Simulation summary

* K1 Na1 Nb2 O4 (No. 166): hybrid DFT (HSE06) calculated band gap 2.27 eV
* CaCuSi (P-6m2): DFT (r2SCAN) density 3.64 g/cm³, cohesive energy 3.97 eV/atom, states at Fermi level 0.46 per eV per atom
* Bi1 Pa3 (No. 139): r2SCAN+rVV10 formation energy -0.08 eV per atom
* Br3 Sb1 (No. 167): r2SCAN+rVV10 density 4.70 g/cm³, energy above competing phases 54 meV/atom, cohesive energy 2.42 eV/atom; vs observed: Br3 Sb1 (phase not stated): density = 4.35 g/cm³ (298 K), cohesive energy = 2.25 eV per atom (heats of formation)
* Co1 Fe2 Ni1 (No. 99): MEAM (force field) shear modulus (Hill average) 66.22 GPa, Young's modulus (Hill average) 177.8 GPa, elastic constant C11 304.5 GPa, elastic constant C12 96.33 GPa, elastic constant C13 159.8 GPa, elastic constant C33 248.4 GPa
* Ti3SiCN3 (P4mm): SevenNet-l3i5 (machine-learned potential) (remark: without LO-TO splitting) highest zone-center phonon 764 cm⁻¹
* In1 Nb3 (No. 225): DFT (PBEsol) shear modulus (Hill average) 9.60 GPa, Young's modulus (Hill average) 28.25 GPa, energy of mixing from Nb and In in the Im-3m structure 90.48 meV/atom, Poisson's ratio (Hill average) 0.472
* Ag1 Al1 (No. 141): EAM (force field) volume 16.8 Å³ per atom; vs observed: Ag1 Al1 (R-3m): volume = 17.18 Å³/atom (diffraction)
* Be1 Mg1 Se2 (No. 122): DFT (r2SCAN) formation energy -1.16 eV per atom
* hcp Ru, under an applied pressure of 9 GPa: DFT-LDA density of states within about 0.2 eV of the Fermi level 0.716 states/eV per atom, mean Fermi velocity 7.456 10⁵ m/s
* Cd1 I4 Li2 (No. 160): r2SCAN+rVV10 density 4.50 g/cm³, energy above competing phases 46 meV/atom, cohesive energy 2.52 eV/atom
* 2H-CuGaO₂: DFT (PBEsol) (remark: without LO-TO splitting) highest zone-center phonon 755 cm⁻¹; vs observed: CuGaO2 (rhombohedral delafossite, R-3m): highest zone-centre phonon = 729 cm⁻¹ (Raman spectroscopy)
* F7 P1 Sr1 (No. 2): hybrid DFT (HSE06) calculated band gap 9.16 eV
* B1 Be1 Ta1 (No. 74): DFT (r2SCAN) volume 9.9 Å³ per atom
* Ca1 La1 N2 Sr1 (No. 156): DFT (r2SCAN) density 4.14 g/cm³, energy above competing phases 14 meV/atom, cohesive energy 4.55 eV/atom, states at Fermi level 0.17 per eV per atom
* Cs2ThCl6 (Fm-3m): r2SCAN0 volume 35.3 Å³ per atom; vs observed: Cs2ThCl6 (P-3m1): volume = 33.68 Å³/atom (diffraction)